Simulation summary

* CuZnGa2 (Cmcm): PBEsol Debye temperature (elastic) 249.9 K
* Sr2AlSi3 (Imm2): r2SCAN NN Si–Si separation 2.35 angstrom, d_NN(Al–Si) 2.45 angstrom, d_NN(Sr–Si) 3.19 angstrom
* AgSnP2Se6 (C2): r2SCAN+rVV10 Ag 4d PDOS at E_F (states/eV/Ag atom) 0.079, Sn 5s PDOS at E_F (states/eV/Sn atom) 0.95, Sn 5p PDOS at E_F (states/eV/Sn atom) 0.016, P 3p PDOS at E_F (states/eV/P atom) 0.030, Se 4p PDOS at E_F (states/eV/Se atom) 0.40
* Pd2Sn (Pnma): r2SCAN d_NN(Pd–Sn) 2.67 angstrom
* ZnGa2Te3S (P1), n-type conduction: r2SCAN with spin–orbit coupling Seebeck coefficient (1e+18 cm⁻³ doping, 300 K) -315 uV/K, Seebeck coefficient (1e+19 cm⁻³ doping, 300 K) -137 uV/K, Seebeck coefficient (1e+20 cm⁻³ doping, 300 K) -59 uV/K
* Rb2NaNpO4 (P2/m): r2SCAN d_NN(Np–O) 1.98 angstrom, d_NN(Na–O) 2.43 angstrom, d_NN(Rb–O) 2.77 angstrom
* TiP2O6F2 (P-3m1), holes: HSE06 with spin–orbit coupling Seebeck coefficient (1e+18 cm⁻³ doping, 300 K) 638 uV/K, Seebeck coefficient (1e+19 cm⁻³ doping, 300 K) 440 uV/K, Seebeck coefficient (1e+20 cm⁻³ doping, 300 K) 243 uV/K, Seebeck coefficient (1e+21 cm⁻³ doping, 300 K) 64 uV/K
* NaCuHgSnS4 (I-4), on the lattice of AgCuHgSnS4: PBE0 theoretical band gap E_g 2.05 eV
* B-Nb2O5: r2SCAN effective electron mass at 17° to the a direction 0.68 m0, electron effective mass at 17° from the normal to the ab plane 2.9 m0, effective electron mass in the b direction 3.5 m0 [experimental value: Nb2O5 (phase not stated): electron mass 3 m_e (density-of-states)]
* CrCl3 (R-3c): r2SCANh net magnetization 0.00 μB/atom [experimental value: CrCl3 (rhombohedral low-temperature phase, R-3): saturation moment per atom 0.75 μB (in a saturating field, 2 K, magnetization)]
* K3RhCl6 (P2_1/c): r2SCAN+rVV10 compression modulus 24 GPa
* Sr3ScPt4 (P4/mmm): HSE06 volume 22.8 Å³ per atom